DFT results

## Al2 Ca3 O12 Si3 (Ia-3d, cubic)
r2SCAN results
second-order elastic constant C11: 325 GPa
second-order elastic constant C12: 93.6 GPa
second-order elastic constant C44: 104 GPa
measured: C11 = 318.9 GPa (grossular garnet, single crystal, 300 K), C12 = 91.2 GPa (grossular, garnet, single crystal, 298 K, 99 mol% grossular), C44 = 105 GPa (295 K, Brillouin scattering)

## Li2Tl2PuS4 (C2/m)
r2SCAN results
cell volume per atom: 23.3 Å3/atom

## Ag1 La2 Se1 (Cmcm, orthorhombic)
r²SCAN+rVV10 results
average Bader charge of La: 1.43 e
average Bader charge of Ag: -1.31 e
average Bader charge of Se: -1.54 e

## Bi1 Ga2 La1 O6 (Imm2, orthorhombic)
PBEsol results
cell volume per atom: 11.7 Å3/atom

## TiGeTe4 (Cmc21)
r²SCAN+rVV10 results
shortest Ge–Te distance: 2.67 Å
NN Te–Te separation: 2.71 Å
shortest Ti–Ge distance: 2.72 Å

## CdI2-type HfTe2, pressurized to 1 GPa
r²SCAN+D3(BJ) results
lowest zone-center optical phonon frequency (negative if imaginary): 99.43 cm-1

## Hf3 O8 Zr1 (P-1, triclinic), Zr-on-Hf antisite defect, 2i site, fractional coordinates 0.22, 0.21, 0.48, growth regime where this defect forms most readily
r²SCAN with HSE06 band edges results
formation energy with the Fermi level at midgap: 0.19 eV

## Bi4 Pb7 Se13 (C2/m, monoclinic)
r²SCAN+SOC results
hole-band spin splitting: 0.00 meV
k-linear spin-splitting coefficient of the valence band: 0.00 eV Å
spin-splitting energy ΔE (CB): 0.00 meV
spin-splitting parameter α of the conduction band: 0.00 eV Å

## Ga4 Ge1 Mg5 (P4/mmm, tetragonal)
r2SCAN results
per-atom electron population of the occupied Ga(4s) states: 1.5
occupied Ga 4s band centre relative to E_F: -6.03 eV
per-atom electron population of the occupied Ga(4p) states: 2.8
occupied Ga 4p band centre relative to E_F: -3.08 eV
per-atom electron population of the occupied Ge(4s) states: 1.8
occupied Ge 4s band centre relative to E_F: -8.28 eV

## NpIr2B2C (I4/mmm)
r2SCAN results
cell volume per atom: 12.6 Å3/atom

## Al1 In1 Sb2 (I-42d, tetragonal), Sb-on-Al antisite defect
HSE06 results
E(+2/+1) - E_VBM: 0.55 eV
E_CBM - E(+2/+1): 0.78 eV
E(+1/0) - E_VBM: 0.96 eV
donor ionization energy (+1/0): 0.37 eV

## amorphous tin aluminum oxide (Al/(Sn+Al) = 0.21)
r²SCAN+rVV10 results
remark: a learned potential made the glass; this method failed its lab check; its conductivities tend to be low
k_AF (T = 300 K): 0.817 W m⁻¹ K⁻¹
heat diffusivity at 300 K: 0.336 mm²/s

## Li2Ba2SbP (P-6m2)
r²SCAN+rVV10 shifted to the HSE06 gap results
calculated E_onset − E_g: 0.26 eV
lowest photon energy with direct absorption coefficient α_dir ≥ 10 μm⁻¹: 2.09 eV
direct-transition absorption coefficient α(589 nm): 11 per μm
photovoltaic efficiency limit of a 0.5 μm film from direct optical transitions: 24.2 %

## Ca2GaRuO6 (P21/c), (10-1) surface, ending in half a plane of O over half a plane of O and O, from the bulk band edges
HSE06 results
surface electron affinity χ: 4.78 eV

## C15H13BrN2O (P2_1, monoclinic)
r²SCAN+rVV10 shifted to the HSE06 gap results
lowest photon energy with direct absorption coefficient α_dir ≥ 1 μm⁻¹: 4.29 eV
calculated E_onset − E_g: 0.09 eV
lowest photon energy with direct absorption coefficient α_dir ≥ 10 μm⁻¹: 4.29 eV
direct-transition absorption coefficient α(589 nm): 0.00 per μm
photovoltaic efficiency limit of a 0.5 μm film from direct optical transitions: 0.0 %

## beta1-NiZn (P4/mmm, tetragonal)
r2SCAN results
pressure dependence ∂ν_i/∂P of the highest-frequency vibration: 3.4 cm-1/GPa
−d ln ω_max/d ln V: 2.18
min. Grüneisen γ (modes ≥ 50 cm-1): 2.02
bulk modulus: 170 GPa

## SnTe3 (P4/nmm)
r²SCAN+rVV10 results
remark: metallic, and in good metals electrons carry most of the heat
K/G: 4.13
speed of longitudinal sound waves: 3.15 km/s
transverse wave speed c_T: 1.35 km/s
average speed of sound: 1.52 km/s
Debye temperature θ_D: 143 K
lower limit of lattice thermal conductivity: 0.32 W m⁻¹ K⁻¹

## VCu4Zn5 (P4/mmm)
r2SCAN results
ΔE_f: -0.11 eV/atom

## K1 O5 P1 Pu1 (C2/c, monoclinic)
HSE06 results
calculated electronic band gap: 2.70 eV

## N2 O6 Pd1 (P2_1/c, monoclinic), hole carriers
r²SCAN+SOC results
Seebeck coefficient at 900 K and a carrier concentration of 1e+18 cm⁻³: 812 uV/K
Seebeck coefficient at 900 K and a carrier concentration of 1e+19 cm⁻³: 614 uV/K
Seebeck coefficient at 900 K and a carrier concentration of 1e+20 cm⁻³: 416 uV/K
Seebeck coefficient at 900 K and a carrier concentration of 1e+21 cm⁻³: 215 uV/K

## Ag3 F6 Na3 O6 W2 (R-3, rhombohedral), O vacancy
HSE06 results
E(+2/0) - E_VBM: 1.40 eV
E_CBM - E(+2/0): 2.62 eV
acceptor ionization energy (0/-1): 2.70 eV
E_CBM - E(0/-1): 1.32 eV

## Ge1 S1 Y2 (I4_1/amd, tetragonal)
r2SCAN results
bulk modulus: 79 GPa

## ilmenite MgSnO3(11-20) surface, against: InP
r2SCAN results
surface ionization energy (IE) calculated with a semilocal XC functional: 8.25 eV
depth of the conduction band minimum below the vacuum level in semilocal DFT: 4.71 eV

## P63/mmc WSe2(0001) on P63/mmc BN(0001)
r²SCAN+rVV10 results
work of interfacial separation: 0.349 J/m²
minimum atom–atom distance between film and substrate: 3.48 Å
interface dipole Δ: 0.220 eV